## amorphous 66.7SiO2-19.3K2O-14Na2O (mol%)
r²SCAN+rVV10 results
remark: a learned potential made the glass
Cahill-Watson-Pohl minimum thermal conductivity at T = 300 K: 0.80 W/(m·K)
Cahill-Pohl minimum thermal conductivity at high temperature: 0.87 W/(m·K)
speed of sound (longitudinal): 4.66 km s⁻¹
S-wave velocity: 2.58 km s⁻¹

## C18H4Cl4As4S4 (space group P-1), +3% uniaxial strain along [001], other dimensions held
HSE06+D3(BJ) results
remark: doubtful
mh* (harmonic average over directions): 2.742 m_0

## Ba4Os6O18Cl (space group I23)
r2SCAN meta-GGA results
single-crystal elastic constant C11: 226 GPa
single-crystal elastic constant C12: 79.6 GPa
single-crystal elastic constant C44: 50.5 GPa

## ScZn2In (space group Cmcm)
r2SCAN meta-GGA results
ε2^inter(3 eV): 12
ε2^inter(5 eV): 10

## 2H delafossite AuAlO2
r2SCAN meta-GGA results
B0: 195 GPa

## ordered Mg0.4Cd0.6Se (space group I-4m2), +1% biaxial strain in the (001) plane, other dimensions held
DD-r²SCANH results
computed lowest direct band-gap energy E_dir: 2.738 eV

## Pm-3m NiAl(110) on F-43m GaSb(110)
r²SCAN+rVV10 results
minimum atom–atom distance between film and substrate: 2.38 Å
interface dipole barrier: 0.60 eV

## Sn3Te (space group P4/mmm)
MS0 results
remark: doubtful
density of electronic states g(E) within roughly 0.2 eV on either side of the Fermi level: 0.511 states/eV per atom
⟨vF⟩: 7.619 10⁵ m/s

## Cd3ZnS3Te (space group P3m1), -3% biaxial strain in the (0001) plane
r2SCAN meta-GGA results
lowest Γ-point phonon frequency excluding acoustic modes (imaginary reported as negative): 21.19 cm⁻¹

## amorphous 58.7Al2O3-22.2GeO2-19SiO2 (mol%)
r²SCAN with HSE06's shift results
remark: a learned potential made the glass
computed Tauc gap: 4.952 eV
optical constant n at 633 nm: 1.684

## Y6MnGe2S14 (space group P3)
r2SCAN meta-GGA results
B0: 64 GPa

## In2TeO6 (indium tellurate) (space group P42/mnm), (201) face
r2SCAN meta-GGA results
specific surface energy: 1.38 J/m2

## Cs2CdFe(CN)6 (space group Fm-3m)
r2SCAN meta-GGA results
B0: 54 GPa

## NaBNH5 (sodium amidoborane) (space group Pbca)
HSE06 hybrid DFT results
computed minimum direct band gap: 5.76 eV
bandgap calculated with spin–orbit coupling (SOC): 5.55 eV

## VFe5 (space group P2/m)
PBEsol+DMFT results
maximum long-time d-shell magnetic moment in the paramagnetic phase: 1.893 μ_B
largest instantaneous d-electron local moment: 2.380 μ_B

## TiSe2 (titanium diselenide) (space group Pa-3)
GFN1-xTB (tight binding) results
computed energy gap: 0.00 eV
lab value: TiSe2 (1T, normal (undistorted) phase, P-3m1): band gap = 0.08 eV (single crystal, ARPES)

## PbSb2O6-type calcium metaantimonate (space group P-31m)
r2SCAN meta-GGA results
ab-plane effective electron mass: 0.38 m_0
electron effective mass along c: 0.56 m_0

## Mg2Au4GaSn (space group R-3m)
r2SCAN meta-GGA results
Au 5d contribution to N(EF) in states per eV per Au atom: 0.060
Ga 4s contribution to N(EF) in states per eV per Ga atom: 0.17
Ga 4p contribution to N(EF) in states per eV per Ga atom: 0.32
Sn 5s contribution to N(EF) in states per eV per Sn atom: 0.069
Sn 5p contribution to N(EF) in states per eV per Sn atom: 0.39

## a-Al0.56Hf0.44O1.047N0.449
r²SCAN with HSE06's shift results
remark: a learned potential made the glass
computed Tauc gap: 4.038 eV
optical constant n at 633 nm: 2.077

## Cs4Tl3AgBr8 (space group R-3m)
r²SCAN+rVV10 results
average Bader volume per Cs atom: 39.9 Å^3
average Bader volume per Tl atom: 33.4 Å^3
average Bader volume per Ag atom: 23.4 Å^3
average Bader volume per Br atom: 41.5 Å^3

## SrCN2(01-12)/CuGaSe2(110)
r²SCAN+rVV10 results
work per unit area to separate the interface into two free surfaces: 0.861 J/m2
minimum atom–atom distance between film and substrate: 2.06 Å
interface dipole barrier: -2.53 eV

## Ti3Mo2Ir (space group Cmmm)
r2SCAN meta-GGA results
ε2^inter(0.5 eV): 74
ε2^inter(0.75 eV): 47
ε2^inter(1 eV): 32
ε2^inter(1.25 eV): 19
ε2^inter(1.5 eV): 24
ε2^inter(2 eV): 27

## CuAlSe2(110)/SnO(001)
r²SCAN+rVV10 results
work per unit area to separate the interface into two free surfaces: 0.41 J/m2
minimum atom–atom distance between film and substrate: 2.57 Å
interface dipole barrier: 1.02 eV

## YIn5 (space group Cmmm)
r2SCAN meta-GGA results
Y 4d contribution to N(EF) in states per eV per Y atom: 0.62
In 5s contribution to N(EF) in states per eV per In atom: 0.13
In 5p contribution to N(EF) in states per eV per In atom: 0.28

## ScZr2Ir3 (space group P4/mmm)
r2SCAN meta-GGA results
wavelength of the reflectance dip: 510 nm
reflectivity at the dip: 36 %

## Y3RuAu2 (space group P4/mmm)
DFT (PBEsol) results
electrical resistivity at 300 K: 18.7 μΩ·cm

## Ba4Pt (space group Pm-3m)
r2SCAN meta-GGA results
EFG Vzz (Pt): 0.00 ×10²¹ V/m²

## Li4Ba3As4 (space group Immm)
HSE06 hybrid DFT results
computed minimum direct band gap: 0.67 eV
bandgap calculated with spin–orbit coupling (SOC): 0.53 eV
computed Eg^dir (with SOC): 0.63 eV

## CaLa4Si3O13 (space group P63)
r2SCAN meta-GGA results
n (E ⊥ c): 1.887
nc: 1.867
lab value: CaLa4Si3O13 (P63/m): refractive index = 1.857 (single crystal, in the basal plane, Nd-doped laser crystal), refractive index = 1.823 (single crystal, along c, Nd-doped laser crystal)

## YCu5(10-10)/orthorhombic BiVO4(001)
r²SCAN+rVV10 with HSE06 band edges results
remark: this method failed a lab check: a barrier's change between two metals on one substrate
Schottky barrier height for holes: 3.23 eV

## Pb2ZrTiO6 (space group I4mm), holes
r²SCAN+SOC results
maximum power factor divided by relaxation time at 300 K: 7.0 ×10¹⁰ W/(m K² s)
maximum power factor divided by relaxation time at 600 K: 19 ×10¹⁰ W/(m K² s)
maximum power factor divided by relaxation time at 900 K: 35 ×10¹⁰ W/(m K² s)

## IrCo2Ni2 (space group P4/m), 1 + 1 superlattice
DFT (PBEsol) results
remark: doubtful
total magnetic moment per atom: 0.92 μB per atom